First-principles data

Q: What does BEEF-vdW give for AlIr₂HfY (I-4m2)?
A: The volume per atom is 20 Å³ per atom.

Q: What does DFT-r2SCAN give for orthorhombic perovskite potassium calcium trifluoride?
A: The volume per atom is 17 Å³ per atom.

Q: What does DFT-HSE06 give for InBe₂LiSe₄ (I-4)?
A: The volume per atom is 21 Å³ per atom.

Task: estimate the EAM (force field) result for Mo₈Ta (I4/mmm).
Answer: volume per atom 16 Å³ per atom

Task: estimate the r2SCAN+U result for MgNi2O4 (Cmcm).
Answer: volume per atom 9 Å³ per atom

Task: estimate the DFT-PBEsol result for Al₂CuRh₃ (P4/mmm).
Answer: volume per atom 13 Å³ per atom

Task: estimate the r2SCAN+rVV10 result for Np₃InRb₄S₈ (R-3m).
Answer: volume per atom 28 Å³ per atom

Q: What does DFT-HSE06 give for RuW₂Ti₃ (P4/mmm)?
A: The volume per atom is 15 Å³ per atom.

Q: What does DFT-PBEsol give for VRu2Zn (P4/mmm) (at 16 GPa)?
A: The volume per atom is 12 Å³ per atom.

Q: What does DFT-PBEsol give for AgCl₃ (R-3m)?
A: The volume per atom is 25 Å³ per atom.

Q: What does MACE-MPA-0+D3(BJ) (machine-learned potential) give for Er₂CCl₂ (P-3m1)?
A: The volume per atom is 22 Å³ per atom.

Q: What does r2SCAN+rVV10 give for Be5PoTe4 (R3m)?
A: The volume per atom is 23 Å³ per atom.

Q: What does DFT-PBEsol give for RhTi₄N₂ (I4/mmm)?
A: The volume per atom is 12 Å³ per atom.

Q: What does HISS give for Hg₂Mg₂Sr (I4/mmm)?
A: The volume per atom is 27 Å³ per atom.

Q: What does r2SCAN+rVV10 give for hexagonal Pd₂Ge (P-62m)?
A: The volume per atom is 15 Å³ per atom.

Q: What does DFT-r2SCAN give for AuNiMg₄La₂ (Amm2)?
A: The volume per atom is 24 Å³ per atom.

Q: What does r2SCAN+rVV10 give for Bi₂SnMg (I-42d)?
A: The volume per atom is 37 Å³ per atom.

Task: estimate the PET-MAD-S 1.6 (machine-learned potential) result for Zr2WSi2 (P4/mbm).
Answer: volume per atom 17 Å³ per atom

Task: estimate the r2SCAN+rVV10 result for RbLiBi2Se4 (Cmcm).
Answer: volume per atom 28 Å³ per atom

Q: What does DFT-r2SCAN give for scandium(III) selenite (P6₃/m)?
A: The volume per atom is 16 Å³ per atom.
Measurements on it find a volume of 15.68 Å³/atom (diffraction).

Q: What does DFT-r2SCAN give for PtBiSbO₆ (P-31c)?
A: The volume per atom is 13 Å³ per atom.

Q: What does r2SCAN-L give for AgBaO₂ (P4/mmm)?
A: The volume per atom is 17 Å³ per atom.

Q: What does r2SCAN+rVV10 give for Pt₃Te₅Se (P31m)?
A: The volume per atom is 24 Å³ per atom.

Q: What does DFT-r2SCAN give for Ga₂CuTi (P4/mmm)?
A: The volume per atom is 14 Å³ per atom.

Task: estimate the DFT-r2SCAN result for Tm6Co2Ga (Immm).
Answer: volume per atom 23 Å³ per atom

Q: What does r2SCAN+D3(BJ) give for Ga2SeS (R3m) (+1% biaxial strain in the (0001) plane)?
A: The volume per atom is 23 Å³ per atom.

Task: estimate the r2SCAN+rVV10 result for MoV₂NbTe₈ (Pmm2).
Answer: volume per atom 26 Å³ per atom

Task: estimate the DFT-r2SCAN result for Ca2NpPuP4 (P2/m).
Answer: volume per atom 24 Å³ per atom

Q: What does r2SCAN+rVV10 give for NpCu₂Br₆ (P2₁/c)?
A: The volume per atom is 29 Å³ per atom.

Task: estimate the DFT-PBEsol result for Mo2Pt3Ag3 (Amm2).
Answer: volume per atom 16 Å³ per atom

Task: estimate the DFT-r2SCAN result for SnIrMn (F-43m).
Answer: volume per atom 19 Å³ per atom
As measured, it has a volume of 19.69 Å³/atom (diffraction).

Q: What does DFT-r2SCAN give for Ag₂Cu (I4/mmm)?
A: The volume per atom is 15 Å³ per atom.